First-principles data

According to rev-vdW-DF2, rhombohedral AgBiTe2 in R-3m has an enthalpy of formation of -0.14 eV atom⁻¹.
At the r2SCAN+rVV10 level, monoclinic Cd(NO3)Cl in Pc shows a volumetric mass density of 3.67 g/cm³, an E_hull (compound itself excluded from the hull) of 44 meV atom⁻¹ and an atomization energy per atom of 3.45 eV atom⁻¹.
According to r2SCAN, alpha-AlF3 in R-3c has an average LTC at 300 K excluding isotope scattering, from r2SCAN Boltzmann transport calculations of 20.63 W/mK and a r2SCAN BTE 4ph share of heat-carrying phonon scattering at T = 300 K of 7 %.
At the PBEsol level, CsCl-type RhMg shows a calculated Eg of 0.00 eV.
At the HSE06+D3 level, tetragonal Zn2SeBr2 in I-4m2 shows a calculated smallest direct gap of 3.48 eV, a volumetric mass density of 4.76 g/cm³ and an E_hull (compound itself excluded from the hull) of 10 meV atom⁻¹.
According to r2SCAN, hexagonal LaPd3B2 in P6/mmm (remark: the magnetic order is undecided) has a largest local moment of 0.18 Bohr magnetons, a μ_0M_s of 0.05 T, an abs(P(EF)) of 0.0 % and a min(E_non-FM) − EFM of 0.0 meV per magnetic atom.
At the r2SCAN level, CsAu3 in R-3 shows a volumetric mass density of 9.18 g/cm³, an E_hull (compound itself excluded from the hull) of 71 meV atom⁻¹, an atomization energy per atom of 2.94 eV atom⁻¹ and an electronic density of states at the Fermi level N(EF) of 0.21 per eV per atom.
Measurements on Li6CoCl8 (Fm-3m) find a volume of 17.99 Å³/atom (diffraction). According to r2SCAN, Li6CoCl8 Suzuki phase has a mean atomic volume of 17.8 Å^3/atom.